First-principles data

crystal; symmetry; case; functional; remark; result; expt.
cubic PmErIn2; Fm-3m, cubic; -; PBEsol, quasi-harmonic to first order, at constant pressure; -; isobaric heat capacity C_p at 300 K (PBEsol) 101.6 J/(mol K); -
orthorhombic VCoB3; Cmcm, orthorhombic; -; r²SCAN, quasi-harmonic to first order, at constant pressure, with the electrons' part, if any; -; C_P (r²SCAN, T = 300 K) 82.0 J/(mol K); -
double perovskite Ba2ScSbO6; -; element: Sb; PBEsol, harmonic; -; "PBEsol first phonon gap edge ratio (upper/lower, 1 if gapless) 1.13; E_ZPE from PBEsol phonons 56.2 meV atom⁻¹; PBEsol vibrational entropy S_vib at 298 K 230 J/(mol K); Sb-projected mean phonon frequency from PBEsol 241 1/cm; mean force constant of Sb (PBEsol) 540 N/m; 1D u_rms (Sb, 0 K, PBEsol) 0.0273 Å"; -
YPd2Si2; I4/mmm; -; PET-OMAD-S (machine-learned potential); -; "lowest zone-center optical phonon frequency (negative if imaginary) 107.2 1/cm; directionally averaged linear coefficient of thermal expansion (CTE) at 300 K 11.09 ×10⁻⁶ K⁻¹; Grüneisen coefficient at a temperature of 300 K 1.930; Cp (300 K) 116.05 J/(mol K); entropy S at T = 298.15 K 153.35 J/(mol K)"; -
rock-salt YS; -; external pressure of 1.5 GPa; DFT (LDA); -; "directionally averaged linear coefficient of thermal expansion (CTE) at 300 K 9.323 ×10⁻⁶ K⁻¹; Grüneisen coefficient at a temperature of 300 K 1.702; Cp (300 K) 46.36 J/(mol K); entropy S at T = 298.15 K 57.10 J/(mol K)"; -
cubic Nb3Mo; Fm-3m, cubic; -; PET-OMAD-S (machine-learned potential); -; "directionally averaged linear coefficient of thermal expansion (CTE) at 300 K 7.034 ×10⁻⁶ K⁻¹; Grüneisen coefficient at a temperature of 300 K 1.551; Cp (300 K) 95.84 J/(mol K); entropy S at T = 298.15 K 135.00 J/(mol K)"; -
matlockite-type BiOI; -; -; r²SCAN+rVV10, harmonic, at constant volume; -; r²SCAN-calculated harmonic lattice heat capacity C_v at 298 K 68.7 J/(mol K); -
hcp Y; -; -; DFT-PBEsol; -; "lowest zone-center optical phonon frequency (negative if imaginary) 89.75 1/cm; directionally averaged linear coefficient of thermal expansion (CTE) at 300 K 7.269 ×10⁻⁶ K⁻¹; Grüneisen coefficient at a temperature of 300 K 0.677; Cp (300 K) 25.75 J/(mol K); entropy S at T = 298.15 K 44.47 J/(mol K)"; linear thermal expansion coefficient = 10.8 10⁻⁶/K (mean coefficient), Grüneisen parameter = 0.89, heat capacity = 26.5 J/(mol K) (α, 298 K), standard entropy = 10.62 cal/(mol K) (SOL-A, 298 K)
β-CoAl; -; -; DFT-PBEsol; -; "directionally averaged linear coefficient of thermal expansion (CTE) at 300 K 9.053 ×10⁻⁶ K⁻¹; Grüneisen coefficient at a temperature of 300 K 1.663; Cp (300 K) 43.82 J/(mol K); entropy S at T = 298.15 K 41.98 J/(mol K)"; standard entropy = 54.4 J/(mol K) (cubic, 298 K)
rock-salt RbH; Fm-3m, cubic; -; DFT-PBE; doubtful; "directionally averaged linear coefficient of thermal expansion (CTE) at 300 K 42.84 ×10⁻⁶ K⁻¹; Grüneisen coefficient at a temperature of 300 K 1.224; Cp (300 K) 41.78 J/(mol K); entropy S at T = 298.15 K 64.60 J/(mol K)"; -
zinc-blende BAs; -; -; DFT-PBE; -; "directionally averaged linear coefficient of thermal expansion (CTE) at 300 K 4.310 ×10⁻⁶ K⁻¹; Grüneisen coefficient at a temperature of 300 K 0.828; Cp (300 K) 34.82 J/(mol K); entropy S at T = 298.15 K 32.04 J/(mol K)"; linear thermal expansion coefficient = 3.6 10⁻⁶/K (zinc blende, 300 K, single-crystal XRD plus neutron powder diffraction), Grüneisen parameter = 0.82 (295 K, from measured expansion), heat capacity = 34 J/(mol K) (zincblende, 300 K), standard entropy = 31.5 J/(mol K) (298 K)
orthorhombic K2NaP; Cmcm, orthorhombic; element: Na; PBEsol, harmonic; -; "PBEsol first phonon gap edge ratio (upper/lower, 1 if gapless) 1.12; E_ZPE from PBEsol phonons 22.0 meV atom⁻¹; PBEsol vibrational entropy S_vib at 298 K 170.0 J/(mol K); Na-projected mean phonon frequency from PBEsol 148 1/cm; mean force constant of Na (PBEsol) 38 N/m; 1D u_rms (Na, 0 K, PBEsol) 0.0831 Å"; -
Rb2BrCl; P4/mmm; -; PET-OMAD-S (machine-learned potential); -; "directionally averaged linear coefficient of thermal expansion (CTE) at 300 K 39.00 ×10⁻⁶ K⁻¹; Grüneisen coefficient at a temperature of 300 K 1.583; Cp (300 K) 104.00 J/(mol K); entropy S at T = 298.15 K 206.60 J/(mol K)"; -
trigonal ordered AlP0.5Sb0.5; P3m1, trigonal; -; PET-OMAD-S (machine-learned potential); -; "lowest zone-center optical phonon frequency (negative if imaginary) 66.24 1/cm; directionally averaged linear coefficient of thermal expansion (CTE) at 300 K 4.043 ×10⁻⁶ K⁻¹; basal-plane linear expansion coefficient α_⊥ at 300 K 9.123 ×10⁻⁶ K⁻¹; CTE ∥ c at 300 K -6.118 ×10⁻⁶ K⁻¹; Grüneisen coefficient at a temperature of 300 K 0.509; Cp (300 K) 44.00 J/(mol K)"; -
rock-salt BaS; -; -; DFT-PBE; -; "directionally averaged linear coefficient of thermal expansion (CTE) at 300 K 14.82 ×10⁻⁶ K⁻¹; Grüneisen coefficient at a temperature of 300 K 1.554; Cp (300 K) 49.18 J/(mol K); entropy S at T = 298.15 K 80.66 J/(mol K)"; linear thermal expansion coefficient = 12 10⁻⁶/K (cubic, 298 to 1273 K), heat capacity = 49.4 J/(mol K) (298.15 K, evaluated compilation), standard entropy = 78 J/(mol K) (298 K)
V5Ni4P4; I4/m; -; a learned potential, quasi-harmonic to first order, at constant pressure, on a structure that the potential relaxed and DFT didn't; -; MLIP-predicted specific heat at constant pressure at 300 K 283 J/(mol K); -
B11 TiAu; -; -; DFT-PBEsol; -; "lowest zone-center optical phonon frequency (negative if imaginary) 105.2 1/cm; directionally averaged linear coefficient of thermal expansion (CTE) at 300 K 9.541 ×10⁻⁶ K⁻¹; Grüneisen coefficient at a temperature of 300 K 1.926; Cp (300 K) 48.42 J/(mol K); entropy S at T = 298.15 K 70.34 J/(mol K)"; -
KBaP; F-43m; element: Ba; r²SCAN+rVV10, harmonic; -; "r2SCAN ratio of the top to the bottom of the first phonon gap (1 if gapless) 1.12; zero-point vibrational energy (ZPVE) from the r2SCAN meta-GGA 23.0 meV atom⁻¹; vibrational entropy S_vib at 298 K (r2SCAN) 123.0 J/(mol K); r²SCAN-calculated harmonic lattice heat capacity C_v at 298 K 72.3 J/(mol K); r2SCAN Ba-projected mean phonon frequency ⟨ω⟩ 76 1/cm; RMS displacement of Ba along one axis at 298 K (r2SCAN+rVV10) 0.122 Å"; -
tetragonal TaBe2B2; I4/mmm, tetragonal; -; PBEsol, harmonic; -; "PBEsol first phonon gap edge ratio (upper/lower, 1 if gapless) 2.03; E_ZPE from PBEsol phonons 89.2 meV atom⁻¹; PBEsol vibrational entropy S_vib at 298 K 63.5 J/(mol K); harmonic C_v(298 K) from PBEsol 80.0 J/(mol K)"; -
trigonal Na2AgBr3; P-3m1, trigonal; -; PBEsol, harmonic, at constant volume; -; harmonic C_v(298 K) from PBEsol 146.4 J/(mol K); -
SrLaTiO4; C2/m; -; PBEsol+DMFT at 600 K; -; electronic heat capacity coefficient by DMFT 28.0 mJ/(mol K²); -
Li2O; Fm-3m; -; DFT-PBEsol; -; "directionally averaged linear coefficient of thermal expansion (CTE) at 300 K 18.93 ×10⁻⁶ K⁻¹; Grüneisen coefficient at a temperature of 300 K 1.337; Cp (300 K) 53.40 J/(mol K); entropy S at T = 298.15 K 36.09 J/(mol K)"; linear thermal expansion coefficient = 33.6 10⁻⁶/K (300 to 1280 K, mean linear coefficient), heat capacity = 54.09 J/(mol K) (298.15 K, evaluated compilation), standard entropy = 37.6 J/(mol K) (298 K)
rock-salt SrTe; Fm-3m; -; DFT (LDA); -; "directionally averaged linear coefficient of thermal expansion (CTE) at 300 K 14.23 ×10⁻⁶ K⁻¹; Grüneisen coefficient at a temperature of 300 K 1.442; Cp (300 K) 49.74 J/(mol K); entropy S at T = 298.15 K 89.70 J/(mol K)"; -
triclinic NaCa4B3O9; P1, triclinic; -; a learned potential, harmonic, on a structure that the potential relaxed and DFT didn't; -; "first phononic band gap edge ratio from a machine-learned interatomic potential (upper/lower, 1 when there is no gap) 1.25; vibrational zero-point energy calculated with a machine learning force field 88.9 meV atom⁻¹; vibrational entropy at 298 K by a learned potential 284 J/(mol K)"; -
trigonal La2UO6; P-3m1, trigonal; -; PBEsol, harmonic; -; "PBEsol first phonon gap edge ratio (upper/lower, 1 if gapless) 1.14; E_ZPE from PBEsol phonons 56.7 meV atom⁻¹; PBEsol vibrational entropy S_vib at 298 K 198.9 J/(mol K); harmonic C_v(298 K) from PBEsol 183.6 J/(mol K)"; -
cubic TlUO3; Pm-3m, cubic; -; r²SCAN, quasi-harmonic to first order, at constant pressure; -; C_P (r²SCAN, T = 300 K) 111.5 J/(mol K); -
tetragonal SrZnAsF; P4/nmm, tetragonal; -; DFT-PBEsol; -; "lowest zone-center optical phonon frequency (negative if imaginary) 74.59 1/cm; directionally averaged linear coefficient of thermal expansion (CTE) at 300 K 16.63 ×10⁻⁶ K⁻¹; Grüneisen coefficient at a temperature of 300 K 1.408; Cp (300 K) 96.00 J/(mol K); entropy S at T = 298.15 K 136.56 J/(mol K)"; -
Zn2SeS; P-4m2; -; PET-OMAD-S (machine-learned potential); -; "directionally averaged linear coefficient of thermal expansion (CTE) at 300 K 7.022 ×10⁻⁶ K⁻¹; Grüneisen coefficient at a temperature of 300 K 0.788; Cp (300 K) 93.00 J/(mol K); entropy S at T = 298.15 K 131.72 J/(mol K)"; -
Ga3Al2SiSb4; C2; -; r²SCAN, quasi-harmonic to first order, at constant pressure, with the electrons' part, if any; -; C_P (r²SCAN, T = 300 K) 235 J/(mol K); -
hexagonal LiSr2Mg2N3; P63/mmc, hexagonal; -; PBEsol, quasi-harmonic to first order, at constant pressure; -; isobaric heat capacity C_p at 300 K (PBEsol) 169.6 J/(mol K); -
rhombohedral Li4MgP2; R3m, rhombohedral; -; PBEsol, quasi-harmonic to first order, at constant pressure, with the electrons' part, if any; -; isobaric heat capacity C_p at 300 K (PBEsol) 152.6 J/(mol K); -
tetragonal KAg2VO4; I-42m, tetragonal; -; a learned potential, harmonic, on a structure that the potential relaxed and DFT didn't; -; "first phononic band gap edge ratio from a machine-learned interatomic potential (upper/lower, 1 when there is no gap) 1.03; vibrational zero-point energy calculated with a machine learning force field 52.4 meV atom⁻¹; vibrational entropy at 298 K by a learned potential 248.8 J/(mol K)"; -